Formula, Symmetry, Case, Method, Remark, Result, experimental value
gadolinium iridium boride GdIr3B2, "P6/mmm, no. 191", -, r²SCAN, -, mean Bader charge (Gd) 1.51 e; mean Bader charge (Ir) -0.55 e; mean Bader charge (B) 0.07 e, -
Mg-Cu-Ga compound MgCuGa, "Pnma, no. 62", -, r²SCAN, -, volume 15.8 Å³ per atom, -
silver hafnium bromide Ag2HfBr6, "R-3, no. 148", -, r²SCAN+rVV10, -, energy above hull 5 meV/atom; cohesive energy 3.50 eV/atom; density 5.79 g/cm³; formation energy with spin-orbit coupling -1.055 eV/atom, -
Ru-Pt-Al compound RuPtAl2, "P4/mmm, no. 123", -, GGA-PBEsol, -, lowest optical phonon at the zone centre (negative if imaginary) 134.6 cm⁻¹, -
HfNF, P21/c, -, G0W0 with the Bethe-Salpeter equation (from r²SCAN), "estimated for the indirect exciton, with the direct one at 4.10 eV", computed optical gap by G0W0 and the Bethe-Salpeter equation 3.63 eV, -
Ba-Ni-In compound BaNiIn3, "I4mm, no. 107", -, r²SCAN, -, shear modulus 25.2 GPa; Young's modulus 65.4 GPa; Poisson ratio 0.30; density 6.95 g/cm³; hydrostatic bulk modulus 53.5 GPa; universal anisotropy index 0.51, -
copper zinc germanide Cu6Zn3Ge, "P21/m, no. 11", -, r²SCAN, -, "electrons per atom (filled shells, Ge 4p) 3.3; band centre from the Fermi level (filled shells, Ge 4p) -4.41 eV", -
Cu-Au-Al compound Cu2Au6Al, "Fmmm, no. 69", -, r²SCAN, -, shear modulus 24.6 GPa; Young's modulus 69.8 GPa; Poisson ratio 0.42; density 15.6 g/cm³; hydrostatic bulk modulus 148 GPa; universal anisotropy index 1.8, -
Sr4Zr3PbO12, Im-3m, -, WC, -, formation energy -2.94 eV per atom, -
SrIn2NpF8, Pmmm, -, r²SCAN, -, volume 17.7 Å³ per atom, -
Mg-Pd-Sn compound Mg6Pd5Sn, "Immm, no. 71", -, r²SCAN, -, elastic constant (C44) 59.4 GPa; elastic constant (C55) 16.1 GPa; elastic constant (C66) 60.4 GPa, -
Cd7S2Se2Te3, "R3m, no. 160", constrained to the Hg7S2Se2Te3 lattice, r²SCAN, -, lowest optical phonon at the zone centre (negative if imaginary) 17.61 cm⁻¹, -
rubidium potassium manganese fluoride Rb2KMnF6, "I4/m, no. 87", "neutral fluorine vacancy (4-fold site), 30-atom supercell", PBEsol+DMFT, -, largest lasting moment of a d shell in the paramagnet 4.889 μB; largest instantaneous moment of a d shell 4.900 μB, -
PbSbSeSF, C2/m, -, r²SCAN+rVV10, -, computed band gap 1.16 eV, -
Rb2CdSiO4, C2221, -, r²SCAN, -, "electrons per atom (filled shells, Rb 4p) 6.0; band centre from the valence band top (filled shells, Rb 4p) -9.66 eV; electrons per atom (filled shells, Cd 4d) 9.9; band centre from the valence band top (filled shells, Cd 4d) -6.70 eV; electrons per atom (filled shells, Si 3p) 0.9; band centre from the valence band top (filled shells, Si 3p) -3.40 eV", -
Y2TiSi2, P4/mbm, -, r²SCAN, -, "electrons per atom (filled shells, Y 4d) 2.2; band centre from the Fermi level (filled shells, Y 4d) -1.94 eV; electrons per atom (filled shells, Ti 3d) 2.8; band centre from the Fermi level (filled shells, Ti 3d) -0.83 eV; electrons per atom (filled shells, Si 3p) 3.1; band centre from the Fermi level (filled shells, Si 3p) -2.42 eV", -
Hf2N2S, Immm, "-3.6% uniaxial strain along [010], other dimensions held", DFT-LDA, -, computed band gap 1.90 eV, -
titanium tin carbide MAX phase, -, -, r²SCAN, -, elastic constant (C11) 280 GPa; elastic constant (C12) 86.8 GPa; elastic constant (C13) 75.5 GPa; elastic constant (C33) 280 GPa; elastic constant (C44) 102 GPa, -
tungstenite (tungsten(IV) sulfide), "P63/mmc, no. 194", under an applied pressure of 1.5 GPa, MACE-MPA-0+D3(BJ) (machine-learned potential), -, volume 17.4 Å³ per atom, WS2 (P63/mmc) at ambient pressure: volume = 17.68 Å³/atom (diffraction)
amorphous Ta59Al28Bi13 oxide, -, -, r²SCAN+rVV10, a learned potential made the glass, electronic dielectric constant 3.93; static dielectric constant 16.5, -
Sr2Ni(BO3)2, C2/m, at 300 K, r²SCAN+U, -, median free path (heat carriers) 19 nm; median speed (heat carriers) 3.0 km/s; median lifetime (heat carriers) 4.9 ps, -
Sc3ZrPt2, Pmc21, -, r²SCAN, -, shear modulus 33.2 GPa; Young's modulus 90.2 GPa; Poisson ratio 0.36; density 8.37 g/cm³; hydrostatic bulk modulus 105 GPa; universal anisotropy index 1.0, -
LiLa2AuO2Te2, P-4m2, -, r²SCAN+D4, -, mean electron effective mass 3.43 electron masses, -
Fe-Zn-Ga compound Fe4ZnGa, "C2/m, no. 12", "(110) surface plane, 3.5 Å thick", GGA-PBEsol, doubtful: the result may have an error that comes from the set-up or the analysis, largest spin moment on one atom 2.492 μB, -
potassium mercury tin bromide KHgSnBr5, "C2/c, no. 15", -, r²SCAN+rVV10, -, field gradient Vzz (K) 1.61 ×10²¹ V/m²; field gradient's asymmetry (K) 0.01; quadrupole coupling size (K) 2.35 MHz; highest NQR line (K) 1.18 MHz; field gradient Vzz (Sn) -7.75 ×10²¹ V/m²; field gradient's asymmetry (Sn) 0.09, -
WSSe, P3m1, P3m1 order with 33% unlike pairs, DD-RSH-CAM, -, computed band gap 1.32 eV, "WSSe (R3m): optical gap = 1.77 eV (film, 1 layer, 295 K, micro-photoluminescence peak)"
TiRuRh2, P4/mmm, -, HSE, -, elastic constant C13 201.0 GPa; elastic constant C33 398.2 GPa; elastic constant C44 179.4 GPa; Poisson's ratio (Hill average) 0.283; longitudinal speed of sound in a polycrystal 6.489 km/s; transverse speed of sound in a polycrystal 3.568 km/s, -
SbSe2, "P-3m1, no. 164", -, r²SCAN+rVV10, -, field gradient Vzz (Sb) 2.25 ×10²¹ V/m²; field gradient's asymmetry (Sb) 0.00; quadrupole coupling size (Sb) 29.5 MHz; highest NQR line (Sb) 8.86 MHz; field gradient Vzz (Se) 0.95 ×10²¹ V/m²; field gradient's asymmetry (Se) 0.00, -
sodium scandium neptunium sulfide Na2ScNpS4, "P2/m, no. 10", -, r²SCAN, -, "sizes of spin moments (with spin-orbit coupling, Np) 3.40 μB; net spin moment (with spin-orbit coupling) 3.87 μB per formula unit", -
Sc-Hf-Cu compound ScHfCu4, "P4/mmm, no. 123", -, r²SCAN, -, plasma frequency 3.75 eV; rms Fermi velocity 5.16 ×10⁵ m/s; resistivity times mean free path 19.4 ×10⁻¹⁶ Ω m²; lowest plasma frequency 2.28 eV; highest plasma frequency 4.31 eV; resistivity times mean free path along best axis 14.6 ×10⁻¹⁶ Ω m², -
tetragonal Pr2NiO4, "I4/mmm, no. 139", -, r²SCAN+U, -, largest spin moment within a sphere without 4f moments 1.59 μB, -
Heusler YPd2Sn, -, under an applied pressure of 10 GPa, HSE, -, lowest optical phonon at the zone centre (negative if imaginary) 81.30 cm⁻¹, -